Calculated properties

[r²SCAN+rVV10] InLa₂Sb₄ [P4̄m2]: Vzz(La) = -4.66 ×10²¹ V/m², quadrupole asymmetry parameter for lanthanum = 0.68, La quadrupolar coupling constant CQ (absolute value) = 23.2 MHz, position of the highest-frequency peak in the lanthanum NQR spectrum = 4.73 MHz, Vzz(In) = -2.92 ×10²¹ V/m², quadrupole asymmetry parameter for indium = 0.00
[CAM-B3LYP] wurtzite-stannite Cu₂MgS₄Si, (100) biaxial strain, ε = +0.75%: calculated lowest direct bandgap = 6.041 eV [lab value: unstrained Cu2MgS4Si (Pmn21): band gap = 3.2 eV (powder, UV/Vis/NIR diffuse reflectance)]
[r²SCAN+rVV10] SiTa₄Te₄ [Pbam], neutral Ta vacancy, 4g (0.06, 0.12, 0), tantalum-rich growth: formation energy before geometry optimization = 3.54 eV, ΔM_net = 0.0 μB
[r²SCAN+rVV10 with HSE06 band edges] Al₂Cs₃Sb₃ [P2₁/m], antisite Al on the Sb sublattice, Wyckoff 2e, fractional coordinates (0.32, 0.25, 0.46), defect formation energy minimized over allowed chemical potentials: formation energy E_f of the defect with charge +2 for a Fermi level at the top of the valence band = 0.61 eV, formation energy E_f of the defect with charge +1 for a Fermi level at the top of the valence band = 0.85 eV, formation energy E_f of the defect with charge 0 for a Fermi level at the top of the valence band = 1.31 eV, formation energy E_f of the defect with charge -1 for a Fermi level at the top of the valence band = 2.25 eV, formation energy E_f of the defect with charge -2 for a Fermi level at the top of the valence band = 3.52 eV
[GAM] AlPbZnZr [Pmmm], (001) biaxial strain, ε = -2.4%: electronic DOS in a window of about ±0.2 eV centered on the Fermi energy = 0.428 states/eV per atom, average Fermi velocity = 5.844 10⁵ m/s, elastic strain energy = 11.64 meV/atom, mean biaxial stress (tension positive) = -3.984 GPa
[r²SCAN+rVV10] C14H16ClNO2 [P21]: electron band mass = 13.00 m0
[r2SCAN] GaHf₅Sn₃ [P6₃/mcm]: elastic constant C11 = 234 GPa, elastic constant C12 = 82.6 GPa, elastic constant C13 = 60.4 GPa, elastic constant C33 = 244 GPa, elastic constant C44 = 73.3 GPa
[r2SCAN] AgBa₂Pt₄Sb₃ [P4̄m2]: Fermi-level DOS including spin-orbit effects = 0.42 per eV per atom
[r2SCAN] AgCuY₂ [P4/mmm]: mean Bader effective charge QB of Y = 1.55 e, mean Bader effective charge QB of Cu = -1.47 e, mean Bader effective charge QB of Ag = -1.63 e
[r2SCAN] Cr₅Se₈ [P3̄m1]: ρ × λ (worst axis) = 79.8 ×10⁻¹⁶ Ω m², transport spin polarization = 72 %
[r2SCAN] interface between Ag and In₂AsP(001): interfacial energy per unit area (γ_int) = 0.710 J/m²
[r2SCAN] Zn4Se3S [P-43m], (110) surface: specific surface energy = 0.5 J/m²
[r²SCAN+rVV10 with HSE06 band edges] ML antimonene/Tl(0001) (remark: this method failed a lab check: a barrier's change between two contacts, against spectra): Schottky barrier Φn = 0.535 eV, Schottky barrier Φp = 0.935 eV
[r2SCAN] Pd15Ga4Bi [P4/mmm]: E_f = -0.4 eV per atom
[r2SCAN] AlCo₂Fe₂ (011̄8) [R3̄m]: specific surface energy = 2.6 J/m²
[r2SCAN] Cd₂Cs₂Po₂S (010) [C2/m], d_slab = 4.7 Å: valence band maximum below the vacuum level = 4.7 eV
[r2SCAN] two-layer pseudowollastonite (CaO₃Si): strongest IR peak position = 1062 1/cm, IIR of the strongest band = 737 km/mol, total integrated IR intensity = 3221 km/mol, ωLO,max = 1171 1/cm
[r2SCAN] IrNiSi₂Sr [I4̄m2], iridium-193 Mössbauer spectra: Ir IS vs. Ir metal = 0.59 mm/s
[HSE06 with spin–orbit coupling] BCuHg₂S₄ [I4̄]: σ/τ (undoped, 900 K) = 0.0031 ×10¹⁸ per Ω m s
[r2SCAN] P₃Ru [P1̄], for T = 600 K: cubic anharmonicity of the forces at classical thermal amplitudes as a percentage of the harmonic term = 16, four-phonon scattering as a percentage of all scattering of heat-carrying phonons = 3, percentage of κ_lat carried by phonon coherences = 1
[r²SCAN+rVV10 with HSE06 band edges] AgK₂S₄Sb [Pnn2], S vacancy, 4c site at fractional coordinates (0.22, 0.58, 0.64), growth optimized for forming this defect (remark: further charges may be stable): midgap formation energy = 0.69 eV
[r²SCAN+rVV10] hexagonal Ti₂InN(0001)/monoclinic BaBiO₃(001) interface: shortest interatomic distance across the interface = 2.17 Å, interface dipole potential = 0.46 eV
[r2SCAN] PbSe₂ [Fd3̄m]: calculated electronic band gap = 0.0 eV
[r2SCAN] Ge₄La₂Pt₃Sc [P4̄m2]: Fermi-level DOS including spin-orbit effects = 0.40 per eV per atom